First-principles data

formula  symmetry  system  observed  method  remark  result
MnCrCl6  C2  -  -  r2SCAN+U+rVV10  -  hole effective mass along [010] 2.1 m₀; hole mass 13° off the ab-plane normal 2.8 m₀
tetragonal Bi2TmO4Cl  P4/mmm, tetragonal  hole carriers  -  HSE06  -  peak τ-scaled power factor σS²/τ at 300 K 10 ×10¹⁰ W/(m K² s); peak τ-scaled power factor σS²/τ at 600 K 32 ×10¹⁰ W/(m K² s); peak τ-scaled power factor σS²/τ at 900 K 50 ×10¹⁰ W/(m K² s)
triclinic GaIn2P2Sb  P1, triclinic  -  -  HSE06  -  average volume per atom 26.5 Å^3/atom
monoclinic Sc3LaS6  P21/m, monoclinic  -  -  r²SCAN  -  elastic constant C44 47.5 GPa; elastic constant C55 40.3 GPa; elastic constant C66 36.0 GPa; elastic constant C15 6.8 GPa; elastic constant C25 -0.2 GPa; elastic constant C35 -10.7 GPa
tetragonal RuPd2O6  P42/mnm, tetragonal  -  -  r²SCAN  -  ⟨V_Bader⟩(Pd) 11.0 Å³; ⟨V_Bader⟩(Ru) 10.3 Å³; ⟨V_Bader⟩(O) 10.6 Å³
tetragonal Zr2Np2O5Se2  I4/mmm, tetragonal  -  -  r²SCAN  -  electron effective mass for density of states calculations 1.4 m₀; effective density of states for electrons at T = 300 K 4.2e+19 cm⁻³; energy of the next same-spin conduction band above the lowest conduction band 0.02 eV; energy separation to the opposite-spin conduction band minimum 0.11 eV; hole effective mass m_p* 4.3 m₀; hole DOS mass m_dh 4.1 m₀
tetragonal GaAl3Rh6Fe2  I4mm, tetragonal  -  -  PBEsol  -  ΔH_f -0.67 eV/atom
trigonal Sn2Cd3TeI6Br2  P-3m1, trigonal  -  -  r2SCAN+rVV10  -  mass density 5.55 g cm⁻³; energy relative to competing phases 25 meV per atom; energy of cohesion 2.45 eV/atom
triclinic RbSbS2  P-1, triclinic  electron transport  -  r2SCAN + SOC  -  Seebeck coefficient (1e+18 cm⁻³ doping, 900 K) -729 μV K⁻¹; Seebeck coefficient (1e+19 cm⁻³ doping, 900 K) -531 μV K⁻¹; Seebeck coefficient (1e+20 cm⁻³ doping, 900 K) -333 μV K⁻¹; Seebeck coefficient (1e+21 cm⁻³ doping, 900 K) -138 μV K⁻¹
orthorhombic silver difluoride (AgF2)  Pbcn, orthorhombic  -  -  r2SCAN+rVV10  -  vibrational Helmholtz energy A_vib at 50 K 41 meV per atom; vibrational Helmholtz energy A_vib at 100 K 37 meV per atom; vibrational Helmholtz energy A_vib at 200 K 21 meV per atom; vibrational Helmholtz energy A_vib at 298 K -5 meV per atom; vibrational Helmholtz energy A_vib at 600 K -126 meV per atom; vibrational Helmholtz energy A_vib at 1000 K -344 meV per atom
orthorhombic Zn6AgPt5  Cmmm, orthorhombic  -  -  r²SCAN  -  Pt–Zn nearest-neighbor distance 2.64 Å; Ag–Zn nearest-neighbor distance 2.71 Å
PtAl(100) with a Sr(10-10) overlayer  -  -  -  r2SCAN+rVV10  -  work per unit area to separate the interface into two free surfaces 2.03 J/m²; shortest interfacial contact distance 2.86 Å; contact potential difference Φ(Sr) − Φ(PtAl) -1.91 eV
2D heterostructure ZrSSe/PtSe2  -  -  -  r2SCAN+rVV10  -  binding energy per unit area 14.6 meV Å⁻²; interlayer spacing 3.39 Å; interface dipole (ID) 0.0773 eV
BaTc2F11  I4/mcm  -  -  r²SCAN  -  maximum spin moment within an atomic sphere 1.31 Bohr magnetons; stabilization energy of the best altermagnetic state over the best competing magnetic state -3.7 meV per magnetic atom
triclinic C2H7O8P2Yb  P-1, triclinic  -  -  r2SCAN+rVV10  -  hole DOS mass m_dh 4.2 m₀; valence band effective density of states N_v at 300 K 2.2e+20 cm⁻³; splitting between the top valence band and the next same-spin band 0.02 eV; energy distance to the opposite-spin VBM 0.01 eV
orthorhombic W3V4Nb  Pmmm, orthorhombic  -  -  r²SCAN  -  lightness in the CIE L*a*b* color space 80; CIELAB red-green coordinate a* -1; color parameter b* 1; chroma (C*_ab) 1
orthorhombic In3Zr13  Amm2, orthorhombic  -  -  r²SCAN  -  Zr 4d PDOS per atom integrated over occupied states 3.1; centre of gravity of the occupied Zr 4d states with respect to the Fermi energy -1.32 eV; In 5s PDOS per atom integrated over occupied states 1.1; centre of gravity of the occupied In 5s states with respect to the Fermi energy -6.05 eV; In 5p PDOS per atom integrated over occupied states 2.4; centre of gravity of the occupied In 5p states with respect to the Fermi energy -2.26 eV
tetragonal InCd2AgSe4(110) surface  I-42m, tetragonal  top layer AgInSe2, then Cd2Se2, from the bulk band edges  -  r2SCAN+rVV10  -  VBM depth below vacuum 5.71 eV
tetragonal NbTiAs  P4/nmm, tetragonal  -  -  PBEsol  -  ΔH_f -0.71 eV/atom
tetragonal K2LiN3H6  P42/m, tetragonal  electron transport  -  r2SCAN + SOC  -  Seebeck coefficient (1e+18 cm⁻³ doping, 300 K) -410 μV K⁻¹; Seebeck coefficient (1e+19 cm⁻³ doping, 300 K) -219 μV K⁻¹; Seebeck coefficient (1e+20 cm⁻³ doping, 300 K) -72 μV K⁻¹
Heusler Co2FeSi  -  -  ordered moment = 2.6 μB (L2_1 full Heusler, for Fe, 300 K, XMCD at L2)  HISS  -  N(E) within ~0.4 eV of E_F 0.104 states/eV per atom; spin polarization near the Fermi level 99.91 %; largest local spin magnetic moment μ_spin 3.362 Bohr magnetons
junction between Sr0.5Pb0.5Zr0.75Hf0.25O3 and BaTiO3 grown on BaTiO3(001)  -  -  -  a dielectric-dependent hybrid + SOC  this method failed a lab check: barrier for electrons  E_c(BaTiO3) - E_c(Sr0.5Pb0.5Zr0.75Hf0.25O3) -1.241 eV
Cu2GaAlO4  P-3m1  (10-11) surface, ending in half a plane of Ga over O, from the bulk band edges  -  r²SCAN  -  surface electron affinity χ 2.64 eV
rhombohedral OsLi4H6  R-3c, rhombohedral  -  -  r²SCAN  -  shear modulus μ 23.6 GPa; Young's modulus E 49.8 GPa; Poisson ratio 0.06; mass density 3.80 g cm⁻³; bulk modulus (K) 18.7 GPa; elastic anisotropy (universal index) 1.5
orthorhombic CuRh3Zr4  Pmmm, orthorhombic  -  -  r²SCAN  -  reflectance (λ = 450 nm) 32 %; reflectance (λ = 550 nm) 49 %; reflectance (λ = 633 nm) 62 %; reflectance (λ = 650 nm) 64 %
tetragonal Be2SeS  I-42d, tetragonal  S self-interstitial, at the chemical potential limit most favorable to the defect  -  r2SCAN with HSE06 band edges  -  formation energy (E_F = E_g/2) 4.00 eV
rhombohedral NaYZnS3O12  R3c, rhombohedral  -  -  r²SCAN  -  hull distance 33 meV per atom; energy of cohesion 4.74 eV/atom; mass density 3.00 g cm⁻³
orthorhombic C7H3NO4Zn  Pna21, orthorhombic  -  -  r2SCAN+rVV10  -  N 2p PDOS per atom integrated over occupied states 3.7; normalized first moment of the occupied N 2p projected density of states about the VBM -4.59 eV; H 1s PDOS per atom integrated over occupied states 0.7; normalized first moment of the occupied H 1s projected density of states about the VBM -5.80 eV
trigonal dihafnium nitride (Hf2N)  P-3m1, trigonal  -  -  r²SCAN  -  ΔH_f -1.36 eV/atom
tetragonal Zn5TiMg4  P4/mmm, tetragonal  -  -  r²SCAN  -  elastic constant C11 96.2 GPa; elastic constant C12 45.9 GPa; elastic constant C13 60.6 GPa; elastic constant C33 72.3 GPa; elastic constant C44 57.4 GPa; elastic constant C66 58.6 GPa
triclinic Li2Hg2O4  P-1, triclinic  -  -  r²SCAN  -  energy relative to competing phases 134 meV per atom
Ca3MgNi14  R3m  -  -  r²SCAN  -  Ca 3d contribution to N(E_F) in states per eV per Ca atom 0.15; Ni 3d contribution to N(E_F) in states per eV per Ni atom 0.74